Computed values

We ran LAK on Cs2PdHgBr6 (I4/mmm) and found that its formation energy is -1.31 eV per atom.
When CaCu3MnRu3O12 (R-3) is calculated with r2SCAN+U, the highest NQR transition frequency for Ru is 8.86 MHz.
Experiment gives BP (F-43m) a volume of 11.77 Å³/atom (diffraction). We ran r2SCAN+D3(BJ) on wurtzite BP (P63mc) and found that its atomic volume is 11.5 Å³ per atom.
When orthorhombic TiCrSn2O8 (Immm) is calculated with r2SCAN, the minimum optical phonon frequency ω_min at the Γ point (imaginary modes negative) is 69.38 cm-1.
When rhombohedral Y3Pt8In (R3m) is calculated with r2SCAN, the real part of the dielectric constant at a wavelength of 633 nm is 9.3 and the imaginary part of the dielectric function at 633 nm is 27.
When a random alloy of Co2MnGe0.5Sn0.5 (Fm-3m) is calculated with r2SCAN, the average cobalt–germanium nearest-neighbour (NN) separation is 2.48 Å and the average cobalt–tin nearest-neighbour (NN) separation is 2.56 Å.
When La2Ni3Si2 (C2/m) is calculated with r2SCAN, the electric field gradient Vzz at La is -21.7 ×10²¹ V/m², the electric field gradient asymmetry η at the lanthanum nucleus is 0.72, the La quadrupolar coupling magnitude is 108 MHz, the highest NQR transition frequency for La is 21.9 MHz, the electric field gradient Vzz at Si is -1.46 ×10²¹ V/m² and the electric field gradient asymmetry η at the silicon nucleus is 0.84.
We ran r2SCAN on rhombohedral Sr3MgPtO6 (R-3c) and found that its frequency of the highest phonon mode is 659 cm-1, its zone-center wavenumber νLO of the highest longitudinal mode is 659 cm-1, its phonon band center is 305 cm-1, its first-moment Debye temperature is 585 K, its width of the widest forbidden frequency range between phonon bands is 72 cm-1 and its zero-point energy is 56.7 meV atom⁻¹.
When TiFeRh4Zn2 (P4/mmm) is calculated with r2SCAN, the elastic modulus c11 is 349 GPa, the elastic modulus c12 is 124 GPa, the elastic modulus c13 is 161 GPa, the elastic modulus c33 is 308 GPa, the elastic modulus c44 is 114 GPa and the elastic modulus c66 is 71.9 GPa.
We ran HSE06 on the (110) face of orthorhombic CaAlO(BO3) (Ccc2) (terminated by Ca over O and B, from the bulk band edges) and found that its surface electron affinity χ is 0.09 eV.
We ran r2SCAN+rVV10 on monoclinic CsLiPuS3 (P2_1/m) and found that its occupation n_5p per Cs atom is 6.0, its centre of gravity of the occupied Cs 5p states with respect to the top of the valence band is -7.86 eV, its occupation n_6d per Pu atom is 2.4, its occupation n_5f per Pu atom is 5.0, its centre of gravity of the occupied Pu 5f states with respect to the top of the valence band is -1.28 eV and its occupation n_3p per S atom is 4.7.
We ran r2SCAN on rhombohedral Sc3CoPd4SbTe3 (R3m) and found that its formation energy is -0.80 eV per atom.
We ran r2SCAN+rVV10 on monoclinic Ti2ZrMoSeS7 (Cm) and found that its calculated VBM–CBM gap is 0.00 eV.
We ran r2SCAN on tetragonal YFeNiGe2 (I-4m2) and found that its electric field gradient Vzz at Y is -2.71 ×10²¹ V/m², its electric field gradient asymmetry η at the yttrium nucleus is 0.04, its electric field gradient Vzz at Fe is 1.93 ×10²¹ V/m², its electric field gradient asymmetry η at the iron nucleus is 0.11, its electric field gradient Vzz at Ni is 0.80 ×10²¹ V/m² and its electric field gradient asymmetry η at the nickel nucleus is 0.21.
When tetragonal MgZnSi2As4 (I-4) is calculated with r2SCAN with spin–orbit coupling, the Seebeck tensor component Saa at 900 K without doping is -339 uV/K and the Seebeck coefficient Sc of the undoped material at 900 K is -152 uV/K.
We ran r2SCAN on monoclinic Li3(NH)(NH2) (Pm) and found that its atomic volume is 8.1 Å³ per atom.
When orthorhombic MgZnPdO4 (Imma) is calculated with r2SCAN, the electron effective mass along the a axis is 0.69 m₀, the electron effective mass along b is 0.73 m₀ and the me*[001] is 0.86 m₀.
When monoclinic Ca2VO3 (C2/m) is calculated with r2SCAN+U, the formation energy is -2.89 eV per atom.
We ran HSE06 on rhombohedral NdGaTe2 (R-3m) (remark: 4f levels left out) and found that its calculated VBM–CBM gap is 0.22 eV.
As measured, ZrO2 (P42/nmc) has a thermal conductivity of 2.5 W/(m K) (tetragonal, ceramic, 293 K, Y2O3-stabilised (Y-TZP)) and a thermal conductivity of 3 W/(m K) (tetragonal, ceramic, yttria-stabilised (Y-TZP)). When t-ZrO2 is calculated with r2SCAN, the minimum optical phonon frequency ω_min at the Γ point (imaginary modes negative) is 102.2 cm-1, the average lattice thermal conductivity at 300 K is 5.652 W m-1 K-1, the phonon thermal conductivity perpendicular to the c-axis at 300 K is 6.291 W m-1 K-1, the κL,c(300 K) is 4.372 W m-1 K-1 and the average κL at 300 K (isotopically pure) is 5.672 W m-1 K-1.
We ran HSE06 on K4LiCe3Se8 (R-3m) and found that its calculated VBM–CBM gap is 1.38 eV.
We ran r2SCAN+rVV10 on monoclinic NaH2Cl3 (P2_1/m) and found that its hull distance is 31 meV atom⁻¹, its cohesive energy is 2.73 eV per atom and its mass density is 1.81 g/cm^3.
We ran r2SCAN+rVV10 on tetragonal Ba4Sb2S (I-42d) and found that its magnetization M is 0.00 μ_B/atom.
We ran r2SCAN on RaPdCl6 (R-3m) and found that its C13 is 18.89 GPa, its C33 is 71.33 GPa, its C44 is 13.58 GPa, its ν_VRH is 0.306, its longitudinal sound speed in the polycrystalline material is 3.109 km s⁻¹ and its transverse wave speed cT in a polycrystalline solid is 1.643 km s⁻¹.
When Sc5Ag4Si6 (Immm) is calculated with r2SCAN, the nearest-neighbour Si–Si distance is 2.31 Å, the minimum Ag–Si interatomic distance is 2.50 Å and the minimum Sc–Si interatomic distance is 2.78 Å.
When tetragonal Pd7In (I4/mmm) (+3% uniaxial strain parallel to [100]) is calculated with r2SCAN, the minimum optical phonon frequency ω_min at the Γ point (imaginary modes negative) is 88.50 cm-1.
In the lab, unstrained BN (hexagonal, P63/mmc) shows an exciton binding energy of 130 meV. In the lab, unstrained BN (zincblende, F-43m) shows a refractive index of 2.1 (300 K). When w-BN (P63mc) (-2.4% uniaxial strain along [1-100]) is calculated with HSE06+BSE, the binding energy of the lowest Q = 0 exciton is 0.443 eV and the BSE refractive index at 589 nm is 2.191.
When monoclinic Rb2V2WTeO12 (C2) (temperature: 300) is calculated with Boltzmann equation in PET-MAD, on a structure that the potential relaxed and DFT didn't, the proportion of lattice thermal conductivity due to interband phonon tunnelling at 300 K (Boltzmann transport, machine-learned interatomic potential) is 31.08 %, the proportion of heat-carrying phonon scattering due to 4-phonon interactions at 300 K (Peierls-Boltzmann equation, machine-learning force field) is 7.0 %, the thermal-conductivity-weighted median phonon mean free path at 300 K from the BTE with a machine-learning interatomic potential is 2.3 nm, the MLIP lattice thermal conductivity in the a direction at 300 K from the phonon BTE is 1.62 W m-1 K-1, the lattice thermal conductivity along the b axis at 300 K from the Boltzmann transport equation with a machine-learning potential is 1.10 W m-1 K-1 and the c-axis lattice thermal conductivity at 300 K from the Boltzmann transport equation with a machine-learned potential is 1.88 W m-1 K-1.
We ran r2SCAN with HSE06 band edges on the interface between Mo3Tl and amorphous Al2O3 (remark: a learned potential made the glass; doubtful) and found that its p-type Schottky barrier is 4.354 eV.
We ran DD-RSH-CAM on the H interstitial (H_i) in cubic RhSbSe (P2_13) and found that its (+/0) defect level above the top of the valence band is 0.96 eV and its (+/0) defect level below the bottom of the conduction band is 0.05 eV.
We ran r2SCAN on the (102) face of tetragonal Hf2MnCo (P4/mmm) (terminated by Hf2MnCo over Hf2MnCo) and found that its on-site magnetic moment μ of the outermost Mn atoms is 3.89 μ_B and its on-site magnetic moment μ of the outermost Co atoms is 0.61 μ_B.
When tetragonal ordered Sn0.25Si0.75 (P-4m2) (pressurized to 1 GPa) is calculated with MS0, the calculated VBM–CBM gap is 0.69 eV.